Simulation summary

[vdW-DF3-opt2] La2PBr2 (space group P-3m1): formation energy = -1.9 eV per atom
[PBEsol, harmonic] half-Heusler MgCuSb (space group F-43m), element: Sb: lowest optical phonon at Γ (negative if imaginary) by PBEsol = 166 cm⁻¹, highest phonon at Γ without the LO shift by PBEsol = 219 cm⁻¹, lowest phonon among the waves that double the cell (negative if imaginary) by PBEsol = 70 cm⁻¹, most imaginary phonon (negative, or 0 if there is none) by PBEsol = 0 cm⁻¹, top of the phonon spectrum by PBEsol = 269 cm⁻¹, mean phonon frequency by PBEsol = 158 cm⁻¹
[GGA-PBE] LaAu2 (space group Imma): formation energy = -0.8 eV per atom
[GGA-PBEsol] Ag3O2 (space group Immm), wavelength: 633, thickness: 10: least plasma energy over polarisations = 2.59 eV, width of the clear window above the lowest plasmon = 0.00 eV, reflectance at 633 nm = 32 %, plasmonic quality −ε1/ε2 at 633 nm = 0.00, lightness L* = 64, redness a* = 4
[GGA-PBEsol] LiBePS4 (space group I-4): long-wavelength refractive index (mean over directions) = 2.289, birefringence (extraordinary less ordinary index) = -0.003
[MS2] zinc-blende GaSb: volume = 29 Å³ per atom
[HSE] CoFe3O6 (space group Cm): net magnetic moment = 0.0 μB per atom
[r2SCAN+U] Bi2NiMnO6 (space group R3): density = 8.80 g/cm³, energy above competing phases = 17 meV/atom
[r²SCAN] Mn4FeH (space group I4/m): largest atomic moment = 3.17 μB, magnetisation = 0.00 T, size of the spin polarisation at Fermi level = 0.0 %, lead of parallel spins over the best other order = -174 meV per magnetic atom
[GGA-PBE] FeBe3(111) surface (space group Pm-3m): surface energy = 2.2 J/m²
[HSE] vacancy-ordered double perovskite Cs2ZrBr6 (space group Fm-3m): calculated band gap = 3.8 eV [measured: Cs2ZrBr6 (Fm-3m): optical gap 3.76 eV (nanostructure, UV-visible absorption onset)]
[r²SCAN] GdCl (space group R-3m): volume = 30 Å³ per atom
[r²SCAN] Sc3AlO (space group Pm-3m): formation energy = -1.6 eV per atom
[r²SCAN] IrBO3 (space group R-3c): Fröhlich coupling α of the electrons = 0.57, binding of the electrons' large polaron = 61.2 meV, mean energy of the longitudinal polar phonons = 110 meV, electronic permittivity behind the polarons = 6.05, static permittivity behind the polarons = 7.4
[r²SCAN] SrOs2Si2 (space group I4/mmm), no spin: density = 9.56 g/cm³, cohesive energy = 6.00 eV/atom, states at Fermi level = 0.43 per eV per atom
[PBEsol on HSE06 bands with spin–orbit coupling] GaAlN2 (space group P3m1): electron mobility at 300 K (mean over directions) = 1048 cm²/(V s), electron mobility at 300 K (in the basal plane) = 1127 cm²/(V s), electron mobility at 300 K (along c) = 889.5 cm²/(V s), hole mobility at 300 K (mean over directions) = 40.48 cm²/(V s), hole mobility at 300 K (in the basal plane) = 50.39 cm²/(V s), hole mobility at 300 K (along c) = 20.66 cm²/(V s) [measured: Al0.5Ga0.5N (alloy, P63mc): electron mobility 74 cm²/(V s) (film, 4.4e+18 carriers per cm³, n-type, Si-In co-doped); Al0.5Ga0.5N (alloy, wurtzite, P63mc): hole mobility 2.7 cm²/(V s) (film, 2.2e+17 carriers per cm³, p-type, Mg-doped, on AlN/sapphire template)]
[GGA-PBEsol] AlB2-type ZrB2: volume = 10 Å³ per atom [measured: volume 10.18 Å³/atom (diffraction)]
[r²SCAN] Ta3WC3 (space group P4/mmm): volume = 12 Å³ per atom
[r2SCAN+rVV10 with independent particles and HSE06's gap, where absorption reaches 1 per μm] Ca2VN3 (space group C2/c) (remark: by direct transitions alone, 0.08 eV above the indirect gap): photon energy at which absorption reaches 1 per μm = 2.83 eV
[GGA-PBE] orthorhombic YNiO3 perovskite: largest atomic moment = 1.03 μB, magnetisation = 0.00 T, lead of parallel spins over the best other order = -1 meV per magnetic atom [measured: YNiO3 (monoclinic perovskite, P21/c): ordered moment 1.4 μB (for Ni, Ni2+ site of charge-disproportionated structure)]
[r²SCAN] HoCuSnCl6 (space group R3) (remark: 4f levels left out): calculated band gap = 2.7 eV
[r2SCAN+rVV10] Ta2Be2Si (space group Cmcm): share of sunlight that a flat surface absorbs = 46 %, plasmonic quality −ε1/ε2 at 633 nm = 0.00, reflectance at 633 nm = 51 %
[HSE06@PBE] ZnAl2O4 spinel, +1.6% uniaxial strain along [001]: calculated band gap = 5.9 eV
[PBE0] α-MgH2 (space group P4_2/mnm), -0.5% uniaxial strain along [110]: calculated smallest direct gap = 6.516 eV
[r²SCAN] ordered inverse spinel Zn2TiO4: net magnetic moment = 0.0 μB per atom
[r²SCAN] Cs2NiAs2 (space group P4/mmm): formation energy = -0.4 eV per atom
[GGA-PBEsol] Li2PtSb(110) surface (space group F-43m), 9.0 Å film (remark: doubtful: it includes the strain energy of another functional's geometry): surface energy = 0.8 J/m²
[SevenNet-l3i5 (machine-learned potential)] rock-salt ScSb (space group Fm-3m): volume = 26 Å³ per atom [measured: volume 24.87 Å³/atom (diffraction)]
[r²SCAN] AgMgF5 (space group P2_1/m): volume = 14 Å³ per atom
[r²SCAN] cubic perovskite CsZnF3: formation energy = -2.8 eV per atom
[GGA-PBEsol] 3C-SiC (space group F-43m): calculated smallest direct gap = 4.443 eV [measured: smallest direct gap 6.0 eV (cubic, 300 K)]
[HSE03] YLuPt2Sb2 (space group P-4m2): calculated band gap = 0.6 eV